Simulation summary

DFT (PBEsol) run on zinc-blende GaP in F-43m finished: directionally averaged linear coefficient of thermal expansion (CTE) at 300 K = 4.903 ppm/°C, thermodynamic Grüneisen parameter γ_th at 300 K = 0.694, isobaric heat capacity C_p at T = 300 K = 43.76 J/(mol K), entropy at 298.15 K = 52.38 J/(mol K); vs experiment: linear thermal expansion coefficient = 5.3 10⁻⁶/K (zincblende, single crystal, 300 K, n-type, 1-8e16 cm-3), Grüneisen parameter = 0.76 (high-temperature value, thermal expansion), heat capacity = 43.64 J/(mol K), standard entropy = 52.3 J/(mol K) (cubic, 298 K)
a learned potential, harmonic, at constant volume, on a structure that the potential relaxed and DFT didn't run on TlCuS in P4/nmm, no. 129, element: Cu finished: MLIP harmonic C_V(298 K) = 72.0 J/(mol K)
r2SCAN, harmonic run on MoH2 in Fm-3m, no. 225 finished: band-edge frequency ratio f_upper/f_lower of the first phononic bandgap calculated with r2SCAN (1 if no gap exists) = 5.22, vibrational zero-point energy at the r²SCAN level = 161.3 meV per atom, r²SCAN-calculated S_vib at 298 K = 37.2 J/(mol K)
DFT (PBEsol) run on GaAl2N3 in I-4m2, no. 119 finished: lowest optical phonon frequency at Γ (imaginary shown as negative) = 210.6 cm⁻¹, directionally averaged linear coefficient of thermal expansion (CTE) at 300 K = 3.342 ppm/°C, thermodynamic Grüneisen parameter γ_th at 300 K = 0.797, isobaric heat capacity C_p at T = 300 K = 96.84 J/(mol K), entropy at 298.15 K = 74.10 J/(mol K)
DFT (PBEsol) run on MgZnSe2 in P-4m2, no. 115 finished: directionally averaged linear coefficient of thermal expansion (CTE) at 300 K = 5.719 ppm/°C, thermodynamic Grüneisen parameter γ_th at 300 K = 0.600, isobaric heat capacity C_p at T = 300 K = 93.52 J/(mol K), entropy at 298.15 K = 139.48 J/(mol K)
PET-OMAD-S (machine-learned potential) run on L12 Pt3Zn in Pm-3m finished: directionally averaged linear coefficient of thermal expansion (CTE) at 300 K = 9.896 ppm/°C, thermodynamic Grüneisen parameter γ_th at 300 K = 2.300, isobaric heat capacity C_p at T = 300 K = 98.52 J/(mol K), entropy at 298.15 K = 160.24 J/(mol K)
PBEsol, quasi-harmonic to first order, at constant pressure run on Ti2TcAl in Fm-3m, no. 225 finished: PBEsol specific heat at constant pressure at 300 K = 92.4 J/(mol K)
DFT (LDA) run on KCl finished: directionally averaged linear coefficient of thermal expansion (CTE) at 300 K = 29.68 ppm/°C, thermodynamic Grüneisen parameter γ_th at 300 K = 1.528, isobaric heat capacity C_p at T = 300 K = 50.18 J/(mol K), entropy at 298.15 K = 77.90 J/(mol K); vs experiment: linear thermal expansion coefficient = 36.9 10⁻⁶/K (283 K), Grüneisen parameter = 1.383 (rock salt, single crystal, 297 K, resonance), heat capacity = 51.3 J/(mol K) (298 K), standard entropy = 83 J/(mol K) (298 K)
PET-OMAD-S (machine-learned potential) run on La4O4SeS in C2/m, no. 12 finished: directionally averaged linear coefficient of thermal expansion (CTE) at 300 K = 10.12 ppm/°C, thermodynamic Grüneisen parameter γ_th at 300 K = 1.496, isobaric heat capacity C_p at T = 300 K = 230.8 J/(mol K), entropy at 298.15 K = 309.8 J/(mol K)
DFT (PBEsol) run on CsCl-type LaIn finished: directionally averaged linear coefficient of thermal expansion (CTE) at 300 K = 11.97 ppm/°C, thermodynamic Grüneisen parameter γ_th at 300 K = 1.394, isobaric heat capacity C_p at T = 300 K = 50.66 J/(mol K), entropy at 298.15 K = 99.32 J/(mol K)
PET-OMAD-S (machine-learned potential) run on ilmenite CdTiO3 finished: lowest optical phonon frequency at Γ (imaginary shown as negative) = 105.8 cm⁻¹, directionally averaged linear coefficient of thermal expansion (CTE) at 300 K = 8.310 ppm/°C, thermodynamic Grüneisen parameter γ_th at 300 K = 1.411, isobaric heat capacity C_p at T = 300 K = 99.95 J/(mol K), entropy at 298.15 K = 104.90 J/(mol K); vs experiment: standard entropy = 104.6 J/(mol K) (hexagonal, 298 K); CdTiO3 (phase not stated): heat capacity = 98.5 J/(mol K) (298 K)
DFT (PBEsol) run on stishovite (SiO2) in P42/mnm finished: directionally averaged linear coefficient of thermal expansion (CTE) at 300 K = 4.189 ppm/°C, thermodynamic Grüneisen parameter γ_th at 300 K = 1.220, isobaric heat capacity C_p at T = 300 K = 42.36 J/(mol K), entropy at 298.15 K = 24.771 J/(mol K); vs experiment: linear thermal expansion coefficient = 8 10⁻⁶/K (stishovite, along a, 291 to 773 K), Grüneisen parameter = 1.68 (polycrystal, 298 K, thermal Gruneisen parameter from measured heat capacity), heat capacity = 42.48 J/(mol K) (stishovite, 300 K), standard entropy = 24 J/(mol K) (polycrystal, 298.15 K, thermal relaxation calorimetry)
PBEsol, harmonic run on KAuF6 in R-3, no. 148, element: K finished: PBEsol first phonon gap edge ratio (upper/lower, 1 if gapless) = 1.33, E_ZPE from PBEsol phonons = 48.9 meV per atom, vibrational entropy at 298 K (PBEsol) = 248.8 J/(mol K), average K vibrational frequency (PBEsol) = 84 cm⁻¹, PBEsol average force constant of potassium = 18 N/m, one-dimensional root mean square displacement of potassium atoms at 0 K (PBEsol) = 0.0761 Å
PET-OMat, quasi-harmonic to first order, at constant pressure (on a structure that the potential relaxed and DFT didn't) run on PrW4C4 in I4/m, no. 87 finished: MLIP-predicted specific heat at constant pressure at 300 K = 178.2 J/(mol K)
PET-OMAD, quasi-harmonic to first order, at constant pressure (on a structure that the potential relaxed and DFT didn't) run on HfTi2B4 in Immm, no. 71 finished: MLIP-predicted specific heat at constant pressure at 300 K = 123.9 J/(mol K)
PET-OMAD-S (machine-learned potential) run on KNa3O2 in Pn-3m finished: directionally averaged linear coefficient of thermal expansion (CTE) at 300 K = 27.60 ppm/°C, thermodynamic Grüneisen parameter γ_th at 300 K = 1.528, isobaric heat capacity C_p at T = 300 K = 143.10 J/(mol K), entropy at 298.15 K = 182.82 J/(mol K)
DFT (PBEsol) run on B2 ScCu finished: directionally averaged linear coefficient of thermal expansion (CTE) at 300 K = 13.17 ppm/°C, thermodynamic Grüneisen parameter γ_th at 300 K = 1.577, isobaric heat capacity C_p at T = 300 K = 49.56 J/(mol K), entropy at 298.15 K = 74.98 J/(mol K)
PET-OMAD-S (machine-learned potential) run on TaTi3C4 in Pm-3m finished: directionally averaged linear coefficient of thermal expansion (CTE) at 300 K = 6.991 ppm/°C, thermodynamic Grüneisen parameter γ_th at 300 K = 1.898, isobaric heat capacity C_p at T = 300 K = 141.84 J/(mol K), entropy at 298.15 K = 115.84 J/(mol K)
r2SCAN, harmonic, at constant volume run on Na4Zn3Ni9O16 in P-1 finished: lattice specific heat at 298 K in the harmonic approximation (r2SCAN) = 637 J/(mol K)
PBEsol, harmonic run on kyawthuite (BiSbO4) finished: PBEsol first phonon gap edge ratio (upper/lower, 1 if gapless) = 1.07, E_ZPE from PBEsol phonons = 62.6 meV per atom, vibrational entropy at 298 K (PBEsol) = 131.4 J/(mol K)
a learned potential, harmonic, on a structure that the potential relaxed and DFT didn't run on GeSb2O5 in P21/c, no. 14 finished: upper-to-lower edge frequency ratio of the lowest phonon band gap (machine-learning potential, 1 if no gap) = 1.12, zero-point energy from a machine-learned potential = 68.3 meV per atom, vibrational contribution to the entropy at T = 298 K (ML potential) = 172.8 J/(mol K)
PET-MAD corrected by r2SCAN, by thermodynamic integration run on Ti5Al11 in P4mm, no. 99 finished: heat of fusion by a potential corrected by DFT = 483 kJ/mol, volume change on fusion from a machine-learning potential with DFT corrections = 9.4 %, m.p. = 1832 K
a learned potential, harmonic, at constant volume, on a structure that the potential relaxed and DFT didn't run on KYTe2 in R-3m, no. 166, element: Te finished: MLIP harmonic C_V(298 K) = 97.2 J/(mol K)
self-consistent phonons (a learned potential corrected by r2SCAN+rVV10, on DFT's structure as the potential relaxed it when warm) run on K2Na2BaSb2 in R-3m, no. 166, temperature: 300 finished: SCPH vibrational entropy S_vib at 300 K (r2SCAN-corrected potential) = 319.2 J/(mol K), temperature above which the structure is dynamically stable by SCPH with a machine-learning potential corrected to r2SCAN = 0.0 K
PET-OMAD-S (machine-learned potential) run on TlSe-type TlInTe2 in I4/mcm finished: entropy at 298.15 K = 216.56 J/(mol K)
DFT (LDA) run on rhombohedral ScCuO2 finished: lowest optical phonon frequency at Γ (imaginary shown as negative) = 135.3 cm⁻¹, directionally averaged linear coefficient of thermal expansion (CTE) at 300 K = 1.624 ppm/°C, basal-plane linear expansion coefficient α_⊥ at 300 K = 4.698 ppm/°C, α_c at 300 K = -4.522 ppm/°C, thermodynamic Grüneisen parameter γ_th at 300 K = 0.282, isobaric heat capacity C_p at T = 300 K = 77.44 J/(mol K)
DFT (PBEsol) run on rhombohedral GeTe, at 1.5 GPa finished: lowest optical phonon frequency at Γ (imaginary shown as negative) = 69.57 cm⁻¹, directionally averaged linear coefficient of thermal expansion (CTE) at 300 K = 12.10 ppm/°C, basal-plane linear expansion coefficient α_⊥ at 300 K = 15.51 ppm/°C, α_c at 300 K = 5.278 ppm/°C, thermodynamic Grüneisen parameter γ_th at 300 K = 1.176, isobaric heat capacity C_p at T = 300 K = 49.32 J/(mol K); vs experiment: GeTe (R3m) at ambient pressure: linear thermal expansion coefficient = 23 10⁻⁶/K (298 K), heat capacity = 51.88 J/(mol K) (298 K)
PET-OMAD-S (machine-learned potential) run on Mg4AgPd3Sb4 in P-43m, no. 215 finished: directionally averaged linear coefficient of thermal expansion (CTE) at 300 K = 14.40 ppm/°C, thermodynamic Grüneisen parameter γ_th at 300 K = 1.785, isobaric heat capacity C_p at T = 300 K = 292.1 J/(mol K), entropy at 298.15 K = 437.6 J/(mol K)
PBEsol, harmonic run on Na11Te4F3 in I-4m2, no. 119 finished: PBEsol first phonon gap edge ratio (upper/lower, 1 if gapless) = 1, E_ZPE from PBEsol phonons = 27.0 meV per atom, vibrational entropy at 298 K (PBEsol) = 671 J/(mol K)
DFT (LDA) run on AlH3 in R-3c, no. 167, at 6 GPa finished: lowest optical phonon frequency at Γ (imaginary shown as negative) = 285.6 cm⁻¹, directionally averaged linear coefficient of thermal expansion (CTE) at 300 K = 4.874 ppm/°C, basal-plane linear expansion coefficient α_⊥ at 300 K = 5.134 ppm/°C, α_c at 300 K = 4.353 ppm/°C, thermodynamic Grüneisen parameter γ_th at 300 K = 0.452, isobaric heat capacity C_p at T = 300 K = 37.276 J/(mol K); vs experiment: AlH3 (hexagonal, R-3c) at ambient pressure: heat capacity = 9.61 cal/(mol K) (298.15 K, calorimetry)
DFT (PBEsol) run on Al2AsP in P-4m2, no. 115 finished: directionally averaged linear coefficient of thermal expansion (CTE) at 300 K = 3.396 ppm/°C, thermodynamic Grüneisen parameter γ_th at 300 K = 0.494, isobaric heat capacity C_p at T = 300 K = 85.68 J/(mol K), entropy at 298.15 K = 97.72 J/(mol K)
a learned potential, harmonic, on a structure that the potential relaxed and DFT didn't run on TlCaF3 in P4/nmm finished: upper-to-lower edge frequency ratio of the lowest phonon band gap (machine-learning potential, 1 if no gap) = 1, zero-point energy from a machine-learned potential = 39.2 meV per atom, vibrational contribution to the entropy at T = 298 K (ML potential) = 151.5 J/(mol K)